Simulation summary

compound & symmetry & system & functional & result & experimental value \\
\hline
Mn$_{2}$RbPSe & I4mm & - & r²SCAN+rVV10 & average volume per atom 23.7 Å³/atom & - \\
RbV2HSe2 & P4/mmm & - & r2SCAN & mass per unit volume 4.77 g/cm^3; cohesive energy E$_{c}$ 3.92 eV atom⁻¹ & - \\
Fe$_{2}$SrAs$_{2}$ & P2/c & - & r2SCAN & maximum on-site magnetic moment 3.10 μ_B; saturation magnetization 0.00 T; magnitude of the spin polarization at the Fermi level 0.0 %; E(lowest non-FM order) − E(FM) -148 meV per magnetic atom & Fe2SrAs2 (orthorhombic (low temperature), Fmmm): ordered moment = 0.8 μB (for Fe, muon spin rotation) \\
MnK$_{2}$CsO$_{4}$ & I$\bar{4}$2m & - & r²SCAN+U & total magnetic moment per atom 0.00 μB/atom & - \\
CdMgCa & Pnma & - & r2SCAN & width of the photon-energy range with indefinite permittivity 0.00 eV; C* 6; CIE 1976 lightness (L*) 91; a* (CIE 1976 L*a*b*) -1; colour coordinate b* 6; minimum plasma energy over polarizations 3.92 eV & - \\
Sb2S3 & Pnma & sheet, 2 layers & PBE+D3(BJ) & cleaving energy 0.58 J/m² & - \\
IrSbSe$_{2}$S & Pnma & - & HSE06 & calculated band gap E$_{g}$ 1.25 eV & - \\
SiTe$_{2}$ & P4$_{2}$/nmc & - & r²SCAN+rVV10 & mass per unit volume 4.98 g/cm^3; decomposition energy (negative if stable) 62 meV per atom; cohesive energy E$_{c}$ 3.30 eV atom⁻¹ & SiTe2 (phase not stated): density = 4.39 g/cm³ \\
Co$_{7}$H & R$\bar{3}$ & - & r2SCAN & mass per unit volume 8.76 g/cm^3; cohesive energy E$_{c}$ 4.38 eV atom⁻¹; density of states at the Fermi level 0.59 per eV per atom & - \\
PtNa$_{2}$F$_{6}$ & P321 & - & r2SCAN & average volume per atom 14.2 Å³/atom & - \\
CoMnO$_{4}$H & P2$_{1}$ & - & r²SCAN+rVV10 & heat of formation -1.60 eV atom⁻¹ & - \\
Mn$_{3}$AgF$_{10}$ & C2/m & - & PBE & total magnetic moment per atom 0.86 μB/atom & - \\
RuOClF2 & P42/mnm & - & r²SCAN+rVV10 & average volume per atom 16.5 Å³/atom & - \\
TaSb & P-6m2 & - & PET-OMAD, quasi-harmonic to first order (on a structure that the potential relaxed and DFT didn't) & MLIP-predicted CLTE at room temperature, averaged over the three axes 7.0 ppm/°C; average coefficient of linear thermal expansion between 300 and 1000 K from a machine-learned interatomic potential 7.2 ppm/°C; thermodynamic Grüneisen parameter at room temperature computed with a machine-learned interatomic potential 1.41; a-axis CTE at room temperature (MLIP) 8.0 ppm/°C; MLIP-predicted axial thermal expansion coefficient α$_{b}$ at room temperature 8.0 ppm/°C; linear thermal expansion coefficient α$_{c}$ at room temperature calculated with a machine learning interatomic potential 4.9 ppm/°C & - \\
NiMnY & Imma & double counting: fixed, kelvin: 600 & PBEsol+DMFT at 600 K with a fixed double counting & percentage of magnetic-ion-derived states at the poorer edge of the DMFT gap E$_{g}$, reported as 0 if E$_{g}$ is zero or set by a wide band 0.0 % & - \\
MoCuKS$_{4}$ & I$\bar{4}$ & - & DD-r²SCANH with spin-orbit coupling & calculated band gap E$_{g}$ 2.32 eV & - \\
Bi$_{2}$AuLiNa$_{4}$ & P$\bar{6}$m2 & - & HSE06 with spin-orbit coupling & HSE06 band gap including spin–orbit coupling 0.71 eV & - \\
SnSb$_{2}$Te$_{4}$ & R$\bar{3}$m & - & optB86b-vdW & heat of formation -0.17 eV atom⁻¹ & formation enthalpy = -143.6 kJ/mol (298 K, EMF measurements) \\
Ge4Si & C2/m & - & PBEsol & unit-cell parameter a 13.21 Å; lattice parameter b 3.990 Å; unit-cell parameter c 9.748 Å; mass per unit volume 4.739 g/cm^3; mean NN distance 2.417 Å; cell angle beta (conventional cell) 119.6 ° & - \\
Bi2Be2O5 & C2/c & - & r2SCAN & mass per unit volume 8.15 g/cm^3; decomposition energy (negative if stable) 100 meV per atom; cohesive energy E$_{c}$ 4.87 eV atom⁻¹ & - \\
Rb$_{2}$MnSO$_{4}$F$_{3}$ & P2$_{1}$/c & - & r²SCAN+U+rVV10 & average volume per atom 15.8 Å³/atom & volume = 16.07 Å³/atom (diffraction) \\
InCuLa & P$\bar{6}$2m & - & r2SCAN & total magnetic moment per atom 0.00 μB/atom & - \\
Zn$_{4}$CsP$_{3}$ & P4/mmm & - & r2SCAN & static ε$_{r}$ 22.0 & - \\
RbRhAs & P4/nmm & - & vdW-DF3-opt2 & mass per unit volume 4.95 g/cm^3; decomposition energy (negative if stable) -5 meV per atom; density of states at the Fermi level 0.58 per eV per atom & - \\
CuZnAl & P-3m1 & - & r2SCAN & heat of formation -0.03 eV atom⁻¹ & - \\
Ti & P6/mmm & - & PBEsol & Debye temperature Θ$_{D}$ from the average sound velocity 475.4 K & Ti (P63/mmc): Debye temperature = 420 K (low-temperature value) \\
hcp Mg & P6$_{3}$/mmc & - & revPBE & average volume per atom 23.4 Å³/atom & volume = 23.24 Å³/atom (diffraction) \\
AlCu$_{2}$Nb & Fm$\bar{3}$m & - & LDA & stiffness matrix element C44 76.11 GPa; ν$_{H}$ 0.386; speed of sound (longitudinal, polycrystalline) 5.572 km s⁻¹; transverse elastic wave velocity in the polycrystal 2.404 km s⁻¹; Debye temperature Θ$_{D}$ from the average sound velocity 340.4 K & - \\
SeOBr$_{2}$ & P$\bar{1}$ & - & r2SCAN & mass per unit volume 3.59 g/cm^3; decomposition energy (negative if stable) 6 meV per atom; cohesive energy E$_{c}$ 2.36 eV atom⁻¹ & SeOBr2 (phase not stated): density = 3.5 g/cm³ \\
GaLiS$_{2}$ & Pna2$_{1}$ & P$_{\mathrm{S}}$ center & the study of a defect (r²SCAN+rVV10, against HSE06's band edges) & E$_{f}$(defect) at E$_{F}$ = (E$_{V}$ + E$_{C}$)/2 for the most favorable chemical potentials 1.35 eV & - \\
Al$_{2}$Sr$_{3}$Si$_{2}$ & Immm & - & r2SCAN & average volume per atom 28.0 Å³/atom & volume = 26.64 Å³/atom (diffraction) \\
cubic perovskite AuBr$_3$Cs & - & - & r²SCAN+rVV10 & mass per unit volume 6.13 g/cm^3; decomposition energy (negative if stable) 33 meV per atom; cohesive energy E$_{c}$ 2.80 eV atom⁻¹; density of states at the Fermi level 0.18 per eV per atom & - \\